Measured properties

SrMnO3 (4H, P63/mmc, 20 atoms per cell) by measurement -> unit cell volume 232.7 Å³, or 11.64 Å³ per atom
Bi4Se3 (R-3m, hexagonal axes, 21 atoms per cell, diffraction) by measurement -> unit cell volume 631.6 Å³, or 30.08 Å³ per atom
CuCoMnGa (F-43m, 16 atoms per cell, powder X-ray diffraction) by measurement -> unit cell volume 199.9 Å³, or 12.49 Å³ per atom
Na2Ca3Si6O16 (P-1, 54 atoms per cell, diffraction) by measurement -> unit cell volume 699.3 Å³, or 12.95 Å³ per atom